Hf3ZrNi4Ga2Sb2 (C2, No. 5), +2.4% uniaxial strain along [001] by r2SCAN => volume 17.9 Å3/atom
Sr2IrNbO6 (C2/m, No. 12) by r2SCAN+SOC (remark: The undoped crystal's own electrons and holes change the coefficient by 10 μV/K or more up to 10¹⁸ per cm³ at 900 K, and the second set's often at heavier doping and lower temperature too. Those values hang on the gap, and on giving electrons and holes the same relaxation time. r2SCAN usually makes a gap too narrow. HSE06 gives these bands a gap of 2.55 eV) => Seebeck coefficient S of the undoped material in its most conductive direction at 900 K -736 μV/K, S (undoped, second-best conducting axis, 900 K) -510 μV/K, Seebeck coeff. (intrinsic, 3rd most conductive direction, 900 K) -494 μV/K
CaY2S4 (Pnma, No. 62) by HSE06 => calculated bandgap 2.71 eV
Na3Ca3InP4 (P63mc, No. 186) by r2SCAN shifted to the HSE06 gap => refractive index at 589 nm (E ⊥ c) 2.92, RI at 589 nm (along c) 2.98
Hg0.1875Cd0.8125S0.875Te0.125/InAs0.25P0.625Sb0.125 heterostructure (substrate: InAs(110)) by HSE06+SOC => band offset VBM(Hg0.1875Cd0.8125S0.875Te0.125) − VBM(InAs0.25P0.625Sb0.125) -0.771 eV, calculated E_g(Hg0.1875Cd0.8125S0.875Te0.125) 1.208 eV, calculated E_g(InAs0.25P0.625Sb0.125) 0.541 eV
WIrTiAl (F-43m, No. 216) by HISS => softest optical mode frequency at q = 0 (negative if unstable) 104.3 cm⁻¹
europium stannate (Eu2Sn2O7) (Fd-3m, No. 227) by r2SCAN => dE_g/dP 5.2 meV/GPa, calculated ∂E_g/∂(ln V) -0.91 eV, calculated hydrostatic deformation potential of the lowest direct gap (dE/d ln V) -0.91 eV, relative change in magnetic moment per unit volumetric strain, (dM/M)/(dV/V) 0.17, bulk modulus 175 GPa
C10H12FeN6O2PdS4 (P-1, No. 2) by r2SCAN+rVV10 => S phonon band center 261 cm⁻¹
PdSc4Ge3O14 (R-3m) by r2SCAN => modulus of rigidity (G) 130 GPa, modulus of elasticity 329 GPa
LaYCuSi3 (Fmmm, No. 69), (111) surface plane, terminated by 2 Si, with LaY beneath by r2SCAN => surface formation energy 1.16 J/m^2
CaAuP (Pnma, No. 62) by r2SCAN+SOC => valence-band spin splitting 0.00 meV, valence-band spin-splitting strength α_v 0.00 eV Å, spin splitting of the conduction band 0.00 meV, spin-splitting strength α in the conduction band 0.00 eV Å
Pd5Ag (Cmmm) by r2SCAN => absorptive part of the interband relative permittivity at 0.5 eV 88, absorptive part of the interband relative permittivity at 0.75 eV 54, absorptive part of the interband relative permittivity at 1 eV 40, absorptive part of the interband relative permittivity at 1.25 eV 30, absorptive part of the interband relative permittivity at 1.5 eV 25, absorptive part of the interband relative permittivity at 2 eV 17
CsAgPdO2 (C2/m, No. 12) by LDA (remark: doubtful: it includes the strain energy of another functional's geometry) => formation energy -0.61 eV/atom
Ca3Ga3TaSi2O14 (P321) by vdW-DF3-opt2 => bulk modulus B_0 108 GPa
Ba2LaCu2TaO8 (P4/mmm, No. 123) by HSE06 => magnetic moment 0.00 Bohr magnetons per atom
Na6PuO6 (R-3) by r2SCAN => electron effective mass for density of states calculations 17 m_e, effective conduction band density of states (300 K) 1.8e+21 cm⁻³, energy separation to the next conduction band of the same spin 0.00 eV, E_CBM(opposite spin) − E_CBM 0.63 eV, hole DOS effective mass 19 m_e, effective valence band density of states (300 K) 2.1e+21 cm⁻³
Cu4BiP10 (R3m, No. 160) by r2SCAN => electronic DOS at the Fermi energy 0.20 per eV per atom
Rb2Au2SeS5 (C2, No. 5) by OFR2 => volume 27.1 Å3/atom
Mn2CoAl (F-43m, No. 216), +0.5% uniaxial strain along [001] by HSE06 => magnetic moment 2.02 Bohr magnetons per atom; vs experiment: unstrained Mn2CoAl (F-43m): saturation moment per atom 0.5 μB (polycrystal, 5 K, SQUID magnetometry)
Sr2MnRh4Sb3 (P-4m2, No. 115) by r2SCAN => magnetic moment 0.00 Bohr magnetons per atom
AgCrOF4 (P-1, No. 2) by r2SCAN+U (remark: may be too low, without LO-TO splitting) => maximum phonon frequency 538 cm⁻¹
tetragonal europium(II) titanate by HSE06 => calculated bandgap 0.52 eV
zirconium pentatelluride (ZrTe5) (Cmcm, No. 63) by BEEF-vdW => formation energy -0.48 eV/atom
Cs3NaMo2O8 (P-3m1, No. 164) by HSE06 => calculated bandgap 6.08 eV